First-principles data

[hybrid DFT (HSE06)] 1T-Sc₂CCl₂: theoretical Eg^dir = 2.01 eV
[hybrid DFT (HSE06)] GaSbSe in P3m1, no. 156: theoretical Eg^dir = 0.38 eV
[hybrid DFT (HSE06)] Rb3Sn2HO3 in P-3m1: theoretical Eg^dir = 2.54 eV
[hybrid DFT (HSE06)] GaSe in P-3m1: theoretical Eg^dir = 1.67 eV; vs observed: GaSe (mixed γ-ε): smallest direct gap 2.13 eV (single crystal, 1.5 K, at zone centre, mixed γ-ε stacking, exciton series fit)
[hybrid DFT (HSE06)] Li9BN4 in C2/m: theoretical Eg^dir = 3.05 eV, density ρ = 1.62 g cm⁻³
[DFT (r2SCAN)] MgZn₂N₂ in P-3m1, no. 164: theoretical Eg^dir = 0.69 eV
[DFT (r2SCAN)] RbAc₂GaS₅ in I4/mcm, no. 140: theoretical Eg^dir = 1.99 eV
[hybrid DFT (HSE06)] CsCl-type thallium monobromide: theoretical Eg^dir = 2.59 eV; vs observed: smallest direct gap 3.02 eV
[hybrid DFT (HSE06)] LuTeF in Pnma: theoretical Eg^dir = 2.84 eV
[hybrid DFT (HSE06)] CuI₃ in Cm, no. 8: theoretical Eg^dir = 1.41 eV
[r2SCANh] Li₅CuSe₃ in Imm2, no. 44: theoretical Eg^dir = 3.12 eV, density ρ = 3.58 g cm⁻³, energy above the convex hull of competing phases = 9 meV per atom
[hybrid DFT (HSE06)] ZrCuSiAs-type LaMnAsO: theoretical Eg^dir = 1.77 eV; vs observed: band gap 1.07 eV (tetragonal, ceramic, DC resistivity)
[hybrid DFT (HSE06)] Na2PdBr4 in C2/m: theoretical Eg^dir = 2.45 eV
[DFT (r2SCAN)] SrLaTiMoO₆ in P-1, no. 2: theoretical Eg^dir = 0.90 eV
[r2SCANh] RaTiO3 in Amm2: theoretical Eg^dir = 4.42 eV, density ρ = 7.71 g cm⁻³, energy above the convex hull of competing phases = -15 meV per atom
[DFT (r2SCAN)] BaSbO₃ in Fm-3m, no. 225: theoretical Eg^dir = 2.11 eV; vs observed: smallest direct gap 2.54 eV (breathing-distorted cubic perovskite, powder, 300 K, diffuse reflectance spectroscopy)